DFT results

Within r²SCAN, NiS6Ti3 in R-3 (+1.6% biaxial strain in the (0001) plane) is found to have a volume of 17.3 Å³ per atom. Measurements on unstrained NiS6Ti3 (R-3) find a volume of 16.95 Å³/atom (diffraction). The (Cu_i–Si_Hf) defect complex in monoclinic HfO2 in P2_1/c was studied in HSE, where its transition level above valence band (+3/+2) equals 0.65 eV, its transition level below conduction band (+3/+2) equals 5.04 eV, its transition level above valence band (+2/+1) equals 2.54 eV, its transition level below conduction band (+2/+1) equals 3.15 eV, its transition level above valence band (+1/0) equals 4.12 eV and its transition level below conduction band (+1/0) equals 1.57 eV. Within HSE, a configurationally random alloy of LaIn0.75Sc0.25O3 in Pnma is found to have a calculated band gap with spin-orbit coupling of 4.93 eV. Within r²SCAN, Rh5Sb5Ta4 in I-4 is found to have a mean Bader charge (Ta) of 1.45 e, a mean Bader charge (Rh) of -1.15 e and a mean Bader charge (Sb) of 0.00 e. Within r²SCAN, Ir7Zn in Fm-3m is found to have a colour CIELAB (L*) of 89, a colour CIELAB (a*) of 0.00, a colour CIELAB (b*) of 1 and a colour CIELAB (C*) of 1. B1 LaS was studied in r2SCAN+rVV10, where its interband ε2 (0.5 eV) equals 7.4, its interband ε2 (0.75 eV) equals 4.9, its interband ε2 (1 eV) equals 3.0, its interband ε2 (1.25 eV) equals 2.0, its interband ε2 (1.5 eV) equals 1.7 and its interband ε2 (2 eV) equals 1.5. Al2Au2Ba2O5Sr in P1 was studied in r²SCAN, where its formation energy equals -2.57 eV per atom. Within r2SCAN+rVV10, C9H21CuIN3 in P-1 is found to have a nearest neighbours (N–H) of 1.01 Å, a nearest neighbours (H–C) of 1.09 Å, a nearest neighbours (N–C) of 1.31 Å, a nearest neighbours (N–Cu) of 1.97 Å and a nearest neighbours (Cu–I) of 2.54 Å.